DFT results

Fe3Co3Ni4 [P3m1]; PBEsol+DMFT; calculated band gap 0.00 eV
ScVO4 [Cmcm], antisite vanadium on the Sc sublattice; r2SCAN with HSE06 band edges (remark: further charges may be stable); emission width at 300 K (hole capture at charge 0) 0.62 eV
Cs2AlCl5 [P21/c]; r2SCAN+rVV10; mean Bader charge (Cs) 0.88 e; mean Bader charge (Al) 2.46 e; mean Bader charge (Cl) -0.84 e
Zr2I3Cl3 [Amm2]; r2SCAN+rVV10 shifted to the HSE06 gap; refractive index at 589 nm (along a) 0.59; refractive index at 589 nm (along b) 2.22; refractive index at 589 nm (along c) 2.16
La2Au4Ga3Si [P-4m2]; r2SCAN; unscreened plasma energy of free electrons 4.67 eV; least unscreened plasma energy over polarisations 3.35 eV; lowest plasmon 12.97 eV; plasmonic quality −ε1/ε2 at 633 nm 0.07; sunlight absorbed by an opaque piece 40 %; daylight through a 10 nm film 26 %
ZrTi5Zn6 [Immm]; r2SCAN; shear modulus 51.8 GPa; Young's modulus 134 GPa; Poisson ratio 0.30; density 6.33 g/cm³; hydrostatic bulk modulus 111 GPa; universal anisotropy index 3.7
Mg2AsSbO6 [R-3]; EV93; mean electron mass 0.45 electron masses
BiMgVO5 [P21/c], n-type carriers; r2SCAN + SOC (remark: The electrons are so heavy that they may hop rather than move in bands, which the calculation assumes); Seebeck coefficient at 900 K (doping 1e+18 per cm³) -797 μV/K; Seebeck coefficient at 900 K (doping 1e+19 per cm³) -598 μV/K; Seebeck coefficient at 900 K (doping 1e+20 per cm³) -400 μV/K; Seebeck coefficient at 900 K (doping 1e+21 per cm³) -199 μV/K
RaPbSi2O6 [Cmcm]; r2SCAN; calculated least direct gap 4.51 eV; calculated band gap with spin-orbit coupling 4.13 eV
Ca5SnS6 [C2/m]; r2SCAN; energy above hull 33 meV/atom; cohesive energy 4.72 eV/atom; density 3.01 g/cm³; formation energy with spin-orbit coupling -2.096 eV/atom
Sr23InZr4O32 [Cmmm]; r2SCAN0; density 4.86 g/cm³; energy above competing phases 54 meV/atom
FrKBrCl [P2/m]; mBEEF (remark: doubtful); hole mass (harmonic mean over directions) 1.811 m_e
CdHg3TeSe3 [Cm]; PBEsol; volume 30.0 Å³ per atom
CoSb2O6 [P-31m]; r2SCAN+U; Curie Weiss temperature -23 K
Ba2Pt4Bi3Sb [P-4m2]; r2SCAN+rVV10; states at the Fermi level per eV per atom of its element (Ba 5d) 0.49; states at the Fermi level per eV per atom of its element (Pt 5d) 0.37; states at the Fermi level per eV per atom of its element (Bi 6s) 0.045; states at the Fermi level per eV per atom of its element (Bi 6p) 0.54; states at the Fermi level per eV per atom of its element (Sb 5s) 0.092; states at the Fermi level per eV per atom of its element (Sb 5p) 0.38
MnFeBr6 [C2/c]; r2SCAN+U+rVV10; volume 27.7 Å³ per atom
TaMo2 [Cmmm]; PBEsol; electron-phonon coupling constant λ 0.244; electrons' mean free path at 300 K 18.56 nm
LiTl2PuBr6 [P21/c]; r2SCAN+U; energy above hull 28 meV/atom; density 5.83 g/cm³
SrLaNiRuO6 [Pc]; r2SCAN+U; isochoric specific heat at 298 K 0.416 J/(g K)
ScNbMoGa [P4mm], +1% biaxial strain in the (110) plane; PBEsol; lowest optical phonon at the zone centre (negative if imaginary) 115.5 cm⁻¹
MoPt5Cu4 [P4/mmm]; LDA; density of states within about 0.2 eV of the Fermi level 0.785 states/eV per atom
Y2TeS2 [Immm]; HSE06; calculated band gap 2.57 eV
Ba2ZnTeO6 [R-3m]; HSE06; calculated band gap 3.89 eV [experiment: band gap = 3.52 eV (12-layer polytype, powder, UV-visible absorption)]
amorphous Si0.51B0.36Y0.13O1.76; r2SCAN+rVV10 (remark: a learned potential made the glass); longitudinal speed of sound 4.81 km/s; transverse speed of sound 2.85 km/s